Calculated properties

DFT-r2SCAN predicts that Ti2Pt2GeSi [P-4m2] (+2.4% biaxial strain in the (001) plane, other dimensions held) has a calculated minimum direct band gap of 1.042 eV.
r2SCAN+rVV10 predicts that the Pnma Ni2Si(101)/Ia-3 Dy2O3(110) interface has a shortest distance across the interface of 1.67 Å and an interface dipole potential step ΔV of 2.47 eV.
r2SCAN with HSE06 band edges gives Mg_Al in ordered Ga0.25Al0.75N [Cm] (site 2a at 0.75 0 0.08, in the growth that favours it most) (remark: further charges may be stable) a formation energy at the VBM for charge state 0 of 2.13 eV and a formation energy at the VBM for charge state -1 of 2.99 eV.
r2SCAN+U gives marokite-type manganomanganic oxide an E_hull of 42 meV atom⁻¹ and a D_calc of 5.32 g/cm³. Experimentally, Mn3O4 (hausmannite (alpha), I41/amd) has a density of 4.84 g/cm³.
DFT-PBEsol predicts that SnGeSeTe [R3m] has a Hill-averaged shear modulus GH of 29.31 GPa, a polycrystalline Young's modulus (Hill) of 71.97 GPa, a stiffness matrix element C11 of 95.67 GPa, a stiffness matrix element C12 of 22.07 GPa and a stiffness matrix element C13 of 29.21 GPa.
MACE-MPA-0 (machine-learned potential) gives Hf2S [P63/mmc] (+1.5% biaxial strain in the (0001) plane) a lowest q = 0 optical phonon frequency ν_opt (minus sign if imaginary) of 63.63 cm-1.
r2SCAN+DMFT on the frontier bands at 600 K, paramagnetic predicts that Al2VO5 [Cmcm] (bands: r2scan, kelvin: 600) has a paramagnetic gap from DMFT on the frontier bands of 3.0 eV and a screened local moment along a single axis in paramagnetic frontier-band DMFT of 1 Bohr magnetons.
r2SCAN+U, at the ground state's structure predicts that LuYO2(O2) [Cm] has a predicted Ce³⁺ 5d level position below the host CBM of 0.48 eV.
r2SCAN+U gives CoGa2TiO6 [R3] (at 300 K) a median heat-carrier MFP of 42 nm, a v_median of heat-carrying phonons of 3.9 km/s and a median heat-carrier lifetime of 9.6 ps.
vdW-DF2 predicts that spinel cadmium thiochromite has a spin magnetic moment μS on the chromium atom of 2.78 Bohr magnetons. In experiments on it, the ordered moment is 3 μB (normal cubic spinel, single crystal, for Cr, 2 K, SQUID magnetometry).
DFT-r2SCAN predicts that silver tetracyanoaurate(III) [P2/c] has an elastic constant C46 of 1.4 GPa.
DFT-PBEsol gives In substituting for Mo in W2MoAl3N6 [P3m1] (1 in 4) a ΔE_sub of 2.84 eV.
DFT-r2SCAN predicts that YNb2N4 [Cmcm] has an elastic constant C44 of 154 GPa, an elastic constant C55 of 138 GPa and an elastic constant C66 of 188 GPa.
DFT-r2SCAN gives Co5Si [P4/mmm] an E_form of -0.10 eV atom⁻¹.
DFT-r2SCAN predicts that Hf6Fe2N [P21/c] has an occupation n_5d per Hf atom of 3.0, a centroid of the occupied Hf 5d PDOS (EF = 0) of -2.04 eV, an occupation n_3d per Fe atom of 6.9, a centroid of the occupied Fe 3d PDOS (EF = 0) of -1.88 eV, an occupation n_2p per N atom of 4.1 and a centroid of the occupied N 2p PDOS (EF = 0) of -5.17 eV.
r2SCAN+U+rVV10 predicts that Al2TiBr8 [C2/c] has a root-mean-square displacement of Al along one axis at 0 K of 0.056 Å, a root-mean-square displacement of Ti along one axis at 0 K of 0.053 Å and a root-mean-square displacement of Br along one axis at 0 K of 0.055 Å.
DFT-HSE06 predicts that Ca2AtBr3 [R-3m] has a calculated electronic band gap of 4.72 eV.
r2SCAN+rVV10 predicts that Rb2CeP2S7 [C2] has a Ce magnetic moment of 0.99 Bohr magnetons.
DFT-HSE06 gives Cd5ZnSe3Te3 [P3m1] a calculated width of the largest electronic gap close to EF of 1.115 eV and a calculated E_gap (HOMO-LUMO) of 1.115 eV.
r2SCAN+rVV10 shifted to the HSE06 gap predicts that Tl2Ag2HfTe4 [C2/m] has a calculated absorption onset relative to the band gap of 0.10 eV, an E_onset (direct absorption, α = 10/μm) of 1.75 eV, an absorption coefficient at 589 nm from direct transitions of 26 per μm and an ideal solar cell efficiency for a 0.5 μm thick absorber with direct absorption only of 17.9 %.
r2SCAN with hybrid band edges gives GaN covered by amorphous Al0.6Zn0.4O1.3 (remark: a learned potential made the glass) a hole injection barrier of 1.17 eV.
DFT-HSE06 gives PbAuO2 [P-1] a calculated lowest direct bandgap of 1.83 eV.
vdW-DF3-opt2 predicts that inyoite (CaB3O3(OH)5·4H2O) (remark: it relaxed far from the starting structure) has an E_form of -1.64 eV atom⁻¹.
r2SCAN+rVV10 shifted to the HSE06 gap predicts that C8H16N2O2 [P21/c] has an E_onset (direct absorption, α = 1/μm) of 5.53 eV, a calculated absorption onset relative to the band gap of 0.00 eV, an E_onset (direct absorption, α = 10/μm) of 5.53 eV, an absorption coefficient at 589 nm from direct transitions of 0.00 per μm and an ideal solar cell efficiency for a 0.5 μm thick absorber with direct absorption only of 0.0 %.
DFT (LDA) predicts that ZrScAg8 [C2/m] (remark: doubtful: it includes the strain energy of another functional's geometry) has an E_form of -0.10 eV atom⁻¹.
SevenNet-l3i5 (machine-learned potential) predicts that LaMoN3 [Cmcm] has a lowest q = 0 optical phonon frequency ν_opt (minus sign if imaginary) of -160.7 cm-1.
r2SCAN shifted to the HSE06 gap predicts that TlPuVO6 [C2] has a n at 589 nm along the indicatrix axis 31° from the crystallographic c axis of 1.96, a real part of the refractive index for E ∥ b at 589 nm of 2.14 and a principal refractive index at 589 nm (37° from a) of 2.14.
r2SCAN with HSE06 band edges gives Va_Ti in baddeleyite-type titanium(IV) oxide [P21/c] (in the growth that favours it most) (remark: further charges may be stable) a formation energy at the VBM for charge state +2 of 4.19 eV, a formation energy at the VBM for charge state +1 of 4.80 eV, a formation energy at the VBM for charge state 0 of 5.58 eV, a formation energy at the VBM for charge state -1 of 7.24 eV, a formation energy at the VBM for charge state -2 of 9.09 eV and a formation energy at the VBM for charge state -4 of 11.92 eV.
DFT-r2SCAN predicts that YPtP [P-6m2] has an average linear coefficient of thermal expansion (CTE) at 100 K of 6.3 10⁻⁶/K, an average linear coefficient of thermal expansion (CTE) at 200 K of 8.5 10⁻⁶/K, an average linear coefficient of thermal expansion (CTE) at 300 K of 9.1 10⁻⁶/K, an average linear coefficient of thermal expansion (CTE) at 400 K of 9.4 10⁻⁶/K, an average linear coefficient of thermal expansion (CTE) at 500 K of 9.6 10⁻⁶/K and an average linear coefficient of thermal expansion (CTE) at 700 K of 9.7 10⁻⁶/K.
DFT-r2SCAN gives barium metatantalate(100) surface [Pbam] (against: InP) a surface semilocal ionization energy of 6.36 eV and a surface EA (semi-local DFT) of 2.89 eV.
DFT-HSE06 predicts that Ni(VO)2(PO4)2·4H2O [I4/m] has a calculated lowest direct bandgap of 4.04 eV.
r2SCAN+U gives BaTi10O20(01-1) surface [P-1] (Ba termination above 5 O, from the bulk band edges) a surface EA of 3.32 eV.